Computed values

## triclinic OsBr<sub>5</sub> in P-1
r2SCAN+rVV10 results
paramagnetic Curie temperature θ<sub>p</sub>: -399 K

## VSI in C2/m
r2SCAN+rVV10 results
bulk modulus: 30 GPa

## WPd12In3 in P4/mmm
DFT-r2SCAN results
ε′(633 nm): -10
imaginary part of the dielectric function at 633 nm: 28

## tetragonal MgHfMoO<sub>6</sub> in P4<sub>2</sub>nm
DFT-r2SCAN results
volume: 11 Å³ per atom

## ZnBF5 in C2/c, Ag substituting for Zn, 1 in 4
DFT (LDA) results
net spin magnetisation per cell: 1 μ_B
max. atomic spin moment m<sub>s</sub>: 0.599 μ_B

## orthorhombic NaTa<sub>2</sub>Si<sub>4</sub>N<sub>8</sub> in Pnnm, (010) slab
DFT-r2SCAN results
surface energy per unit area: 0.4 J m⁻²

## orthorhombic Y<sub>2</sub>Zn<sub>5</sub>Ga in Cmcm
DFT-r2SCAN results
shortest Zn–Ga bond length: 2.45 Å
nearest-neighbour Zn–Zn distance: 2.50 Å
shortest Y–Zn bond length: 3.04 Å

## trigonal Sc<sub>3</sub>Nb<sub>2</sub>InB<sub>8</sub>Sb in P3m1
DFT-r2SCAN results
modulus of rigidity (G): 109 GPa
Young's modulus (Y): 259 GPa

## rhombohedral CaHfAsP in R3m
DFT-r2SCAN results
average interband ε₂ between 800 and 2500 nm: 7.7

## Li8TeSe3O16 in P2
DFT-HSE06 results
formation energy: -1.4 eV/atom

## rhombohedral La<sub>2</sub>SF<sub>4</sub> in R-3m
DFT-r2SCAN results
remark: without LO-TO splitting
highest optical phonon frequency at Γ: 365 cm⁻¹

## SiP2O7 in Pa-3
BEEF-vdW results
formation energy: -2.2 eV/atom

## tetragonal ordered Ge<sub>0.5</sub>Si<sub>0.5</sub>S<sub>2</sub> in I-4, temperature: 600 K
DFT-r2SCAN results
median phonon mean free path for heat conduction: 23 nm
median heat-carrier speed: 2.6 km s⁻¹
median relaxation time of heat-carrying phonons: 8.1 ps

## Heusler ScCu<sub>2</sub>In, biaxially strained by +2% in the (001) plane
MS-PBEl results
volume: 16 Å³ per atom
lab value: unstrained ScCu2In (Fm-3m): volume = 16.09 Å³/atom (diffraction)

## triclinic Li<sub>7</sub>PaO<sub>6</sub> in P1
DFT-r2SCAN results
average QTAIM charge of Li: 0.88 e
average QTAIM charge of Pa: 2.85 e
average QTAIM charge of O: -1.51 e

## tetragonal Zr<sub>5</sub>WZn<sub>2</sub> in I4/mmm, biaxially strained by -1% in the (110) plane
HSE03+SOC results
calculated band gap: 0.0 eV

## tetragonal HfGa<sub>2</sub>Al in I4/mmm
DFT-HSE06 results
formation energy: -0.4 eV/atom

## InYAl4 in P-3m1
SCAN results
volume: 20 Å³ per atom

## tetragonal Ti<sub>5</sub>Nb<sub>2</sub>Au in I4/mmm
DFT-r2SCAN results
mean Ti Bader volume: 12.9 Å3
mean Nb Bader volume: 22.4 Å3
mean Au Bader volume: 26.7 Å3

## glassy In<sub>0.5</sub>Ga<sub>0.23</sub>Sn<sub>0.18</sub>Zn<sub>0.09</sub>O<sub>1.545</sub>
r2SCAN+rVV10 results
remark: a learned potential made the glass; this method failed its lab check; its conductivities tend to be low
κ<sub>AF</sub> at 100 K: 0.453 W/m-K
κ<sub>AF</sub> at 150 K: 0.593 W/m-K
κ<sub>AF</sub> at 200 K: 0.689 W/m-K
κ<sub>AF</sub> at 250 K: 0.756 W/m-K
κ<sub>AF</sub> at 400 K: 0.857 W/m-K
κ<sub>AF</sub> at 500 K: 0.888 W/m-K

## orthorhombic BaAg<sub>6</sub>O<sub>4</sub> in Pnna
DFT-r2SCAN results
barium electric field gradient (V<sub>zz</sub>): -8.11 ×10²¹ V/m²
η<sub>Q</sub>(Ba): 0.29
absolute value of the nuclear quadrupole coupling constant of barium: 46.3 MHz
highest Ba NQR frequency: 23.5 MHz

## Os(0001) on RuSi(110)
r2SCAN+rVV10 results
work of separation: 4.80 J m⁻²
W<sub>adh</sub> (upper limit 2 × metal surface energy): 4.80 J m⁻²
Young's contact angle: 72 degrees
vertical distance across the interface: 2.10 Å

## tetragonal NiRhTeO<sub>6</sub> in P4<sub>2</sub>nm
r2SCAN+U results
Curie temperature: 39 K
mean-field transition temperature T<sub>MF</sub>: 83 K
paramagnetic Curie temperature θ<sub>p</sub>: 35 K

## Sr3Pd2Sn7 in Cmmm
DFT-r2SCAN results
electronic density of states at the Fermi level N(E<sub>F</sub>): 0.45 per eV per atom

## orthorhombic BaPt<sub>3</sub>Zn<sub>2</sub> in Cmmm, (100) slab
r2SCAN+rVV10 results
surface energy per unit area: 1.4 J m⁻²

## tetragonal Sc<sub>2</sub>ZrPtO in P4/mmm
DFT-r2SCAN results
modulus of rigidity (G): 70.4 GPa
Young's modulus (Y): 183 GPa
Poisson ratio: 0.30
crystallographic density D<sub>x</sub>: 7.99 g cm⁻³
bulk modulus −V(∂P/∂V): 154 GPa
universal anisotropic index: 0.34

## YAcCo₄B₄ in P4/mmm
DFT-r2SCAN results
yttrium electric field gradient (V<sub>zz</sub>): -9.87 ×10²¹ V/m²
η<sub>Q</sub>(Y): 0.00
actinium electric field gradient (V<sub>zz</sub>): -65.6 ×10²¹ V/m²
η<sub>Q</sub>(Ac): 0.00
cobalt electric field gradient (V<sub>zz</sub>): 1.39 ×10²¹ V/m²
η<sub>Q</sub>(Co): 0.09

## orthorhombic Sr<sub>2</sub>La<sub>2</sub>O<sub>5</sub> in Cmce, positive charge carriers (holes)
r2SCAN with spin–orbit coupling results
thermopower at 300 K for a doping level of 1e+18 cm⁻³: 646 μV K⁻¹
thermopower at 300 K for a doping level of 1e+19 cm⁻³: 448 μV K⁻¹
thermopower at 300 K for a doping level of 1e+20 cm⁻³: 255 μV K⁻¹
thermopower at 300 K for a doping level of 1e+21 cm⁻³: 106 μV K⁻¹

## cubic AcS in Fm-3m
r2SCAN+rVV10 results
formation energy: -2.3 eV/atom

## triclinic ordered Hg<sub>0.5</sub>Zn<sub>0.5</sub>F<sub>3</sub> in P-1
DFT-r2SCAN results
imaginary part of the dielectric constant due to interband transitions at 3 eV: 2.6
imaginary part of the dielectric constant due to interband transitions at 5 eV: 1.1

## orthorhombic ordered Hf<sub>0.2</sub>Zr<sub>0.8</sub> in Immm, biaxially strained by -1% in the (010) plane
DFT-r2SCAN results
volume: 23 Å³ per atom

## orthorhombic ordered Ta<sub>0.2</sub>Nb<sub>0.8</sub>C in Immm
DFT-r2SCAN results
partial DOS of Ta 5d states at E<sub>F</sub> per eV and Ta atom: 0.39
partial DOS of Nb 4d states at E<sub>F</sub> per eV and Nb atom: 0.53
partial DOS of C 2p states at E<sub>F</sub> per eV and C atom: 0.16